DFT results

When n-type carriers in monoclinic KH₄C₂PO₆ in P2₁, #4 is calculated with r2SCAN+SOC (remark: The electrons are so heavy that they may hop rather than move in bands, which the calculation assumes), the Seebeck coefficient at 900 K (doping 1e+18 per cm³) is -807 μV/K, the Seebeck coefficient at 900 K (doping 1e+19 per cm³) is -609 μV/K, the Seebeck coefficient at 900 K (doping 1e+20 per cm³) is -410 μV/K and the Seebeck coefficient at 900 K (doping 1e+21 per cm³) is -206 μV/K.
When the (110) face of monoclinic AgHfO(PO₄) in C2/c, #15 (terminated by Ag (out of AgP), with O, P (out of AgP) and O beneath, from the bulk band edges) is calculated with HSE06, the surface ionization energy is 7.16 eV.
We ran r²SCAN on monoclinic Ba₆O₅F in C2/m, #12 and found that its rms displacement along one axis at 0 K (Ba) is 0.038 Å, its rms displacement along one axis at 0 K (O) is 0.070 Å and its rms displacement along one axis at 0 K (F) is 0.071 Å.
We ran r²SCAN on tetragonal ZrPt₆Ga in P4/mmm, #123 and found that its interband ε2 (3 eV) is 24 and its interband ε2 (5 eV) is 9.9.
When RbNbBr3Cl3 in R3m is calculated with r2SCAN+rVV10, the electron effective mass is 1.80 m_e.
As measured, Pt3Te4 (R-3m) has a resistivity of 26 μΩ cm (trigonal layered mitrofanovite, single crystal, in the basal plane, 295 K, four-point probe). When mitrofanovite Pt₃Te₄ is calculated with PBEsol+SOC, the resistivity at 300 K is 17.0 μΩ cm.
When CaPd3Au in Imma is calculated with r²SCAN, the electrons per atom (filled shells, Pd 4d) is 9.5, the band centre from the Fermi level (filled shells, Pd 4d) is -2.48 eV, the electrons per atom (filled shells, Au 5d) is 9.8 and the band centre from the Fermi level (filled shells, Au 5d) is -4.23 eV.
We ran r²SCAN on monoclinic Tl₂ZrCl₄Br₂ in C2/m, #12 and found that its calculated band gap is 3.35 eV.